Calculated properties

According to r²SCAN+SOC, monoclinic GeKSe4Y (P2_1) has a valence spin splitting of 11 meV, a valence spin splitting coefficient α of 0.19 eV Å and a conduction spin splitting of 1 meV.
At the DFT-r2SCAN level, tetragonal CoNiRh2 (P4/mmm) shows a states at the Fermi level of 0.78 per eV per atom.
At the derived from G0W0@HSE06 level, triclinic Ge4S3Se (P-1) shows a widening of HSE06's gap by G0W0 of 0.29 eV.
According to GAM, tetragonal Ag6O8SSn (I4_1/amd) (+2% biaxial strain parallel to (110)) has an energy relative to the unstrained cell of 1.658 meV/atom and a mean in-plane stress, positive in tension of 0.947 GPa.
At the r²SCANh level, wurtzite InAs (P63mc) shows a volume of 28.2 Å³/atom. Experiment gives InAs (F-43m) a volume of 27.79 Å³/atom (diffraction).
According to DFT-r2SCAN, La2Te4O11 (C2/c) (at 600 K) has a frequency below which heat is carried in 100 nm grains (50%) of 43 cm-1 and a frequency below which heat is carried in 100 nm grains (90%) of 282 cm-1.
According to DFT-r2SCAN, monoclinic Ni4Pt3Zn (C2) has a net magnetic moment of 0.45 μB/atom.
According to PET-OMat-S (machine-learned potential), In3GaSbAs3 (R3m) has a formation energy of -0.22 eV/atom.
At the r²SCAN+rVV10 level, the (10-1) surface plane of triclinic Al5GaSe12Zn4 (P1) (remark: may be polar) shows a surface energy of 0.61 J/m2.
At the DFT-r2SCAN level, monoclinic Au4Cu (C2/m) shows an electrons per atom (filled shells, Cu 3d) of 9.8, a band centre from the Fermi level (filled shells, Cu 3d) of -2.46 eV, an electrons per atom (filled shells, Au 5d) of 9.8 and a band centre from the Fermi level (filled shells, Au 5d) of -4.40 eV.
At the r²SCAN+rVV10 level, cubic KMgF3(100)/tetragonal Sr2TiO4(001), fit 2 shows a work of separation of 0.687 J/m², a shortest distance across of 2.06 Å and an interface dipole of 0.914 eV.
According to r²SCAN+U+rVV10, tetragonal Br2Cl5Cu2K3 (I4/mmm) has a field gradient Vzz (Cu) of 6.75 ×10²¹ V/m², a field gradient's asymmetry (Cu) of 0.00, a quadrupole coupling size (Cu) of 35.9 MHz, a highest NQR line (Cu) of 18.0 MHz, a field gradient Vzz (Br) of 26.9 ×10²¹ V/m² and a field gradient's asymmetry (Br) of 0.00.
According to optPBE-vdW, CoPd4Al5 (P4/mmm) has a density of states within about 0.2 eV of the Fermi level of 0.357 states/eV per atom, a spin polarisation near the Fermi level of 0.84 % and a largest spin moment on one atom of 0.506 μB.
According to r²SCAN+rVV10 with HSE06 band edges, the monoclinic Ba3P14(010)/hexagonal ZnO(10-10) heterojunction has a valence offset (film less substrate) of 1.66 eV and a conduction offset (film less substrate) of 1.57 eV.
At the rigid-ion Morse (force field) level, orthorhombic O2Sn (Pbca) (+1% biaxial strain parallel to (001)) (remark: doubtful: this method may have relaxed the cell to another structure than the given one) shows a lowest optical phonon at the zone centre (negative if imaginary) of 56.82 cm⁻¹.
At the r²SCAN+rVV10 level, monoclinic Br5LiTlY (C2/c) shows a nearest neighbours (Li–Br) of 2.48 Å, a nearest neighbours (Y–Br) of 2.78 Å and a nearest neighbours (Tl–Br) of 3.24 Å.
According to r²SCAN+rVV10, trigonal BSTa (P-3m1) has an interband ε2 (3 eV) of 12 and an interband ε2 (5 eV) of 11.
At the DFT-r2SCAN level, orthorhombic AlGa2Sr (Pnma) shows a formation energy of -0.48 eV/atom.
According to DFT-r2SCAN, Hf3V8Sn (P3m1) has a mean Bader basin volume (Hf) of 16.2 Å³, a mean Bader basin volume (V) of 15.5 Å³ and a mean Bader basin volume (Sn) of 24.6 Å³.
At the r²SCAN with HSE06 band edges level, the zirconium self-interstitial in HfO4Zr (P-1) (under the most favorable growth conditions for the defect) (remark: further charges may be stable) shows a formation energy with Fermi level at valence band top (charge +4) of -9.93 eV, a formation energy with Fermi level at valence band top (charge +3) of -7.14 eV, a formation energy with Fermi level at valence band top (charge +2) of -3.63 eV and a formation energy with Fermi level at valence band top (charge 0) of 4.83 eV.
At the DFT-r2SCAN level, tetragonal Ga6NbZr (P4/mmm) shows a mean interband ε2 from 800 to 2500 nm of 22.
At the DFT-r2SCAN level, orthorhombic CoSi2Y (Cmcm) shows a rms displacement along one axis at 0 K (Y) of 0.038 Å, a rms displacement along one axis at 0 K (Co) of 0.041 Å and a rms displacement along one axis at 0 K (Si) of 0.050 Å.
According to DFT-r2SCAN, tetragonal Ge2Nb2ScY (P4mm) has a net magnetic moment of 0.23 μB/atom.
At the r²SCAN+rVV10 level, cubic BaI8K6 (Fm-3m) shows a volume of 46.0 Å³/atom.